- rock-salt MgO, Ti on the Mg site adjacent to a Mg-site vacancy: DFT-r2SCAN (+2/+1) double donor level above the valence band -0.37 eV, (+1/0) donor level above the valence band -0.02 eV, (0/-1) acceptor level above the valence band 3.51 eV, (-1/-2) double acceptor level above the valence band 5.15 eV
- Na2BaPa2O7 (No. 139): r2SCAN shifted to the HSE06 gap with spin–orbit coupling long-wavelength refractive index 1.87, high-frequency dielectric constant 3.50, real part of the complex refractive index at 589 nm 1.90, static electronic birefringence 0.039, optical anisotropy Δn (589 nm) 0.039, νd 38
- Cs2Hg2Te2S (C2/m): r2SCAN+rVV10 heat of formation -0.76 eV per atom
- anatase (TiO2), (101)-oriented surface, O-terminated, with Ti beneath, from the bulk band edges: DFT-r2SCAN surface ionization potential (IP) 7.58 eV [measured: surface ionisation energy 8.07 eV ((101) face, photoelectron spectroscopy)]
- ZnNbF6 (P312): DFT-r2SCAN computed direct band gap 0.84 eV
- NiFeSnO4 (No. 74): r2SCAN+U effective mass of electrons 0.33 m_e
- SrIr2Al9 (No. 191): DFT-r2SCAN DOS at EF with SOC 0.12 per eV per atom
- CrSbSe (No. 198): DFT-r2SCAN average on-site harmonic force constant for chromium 144 N/m, average on-site harmonic force constant for antimony 132 N/m, average on-site harmonic force constant for selenium 122 N/m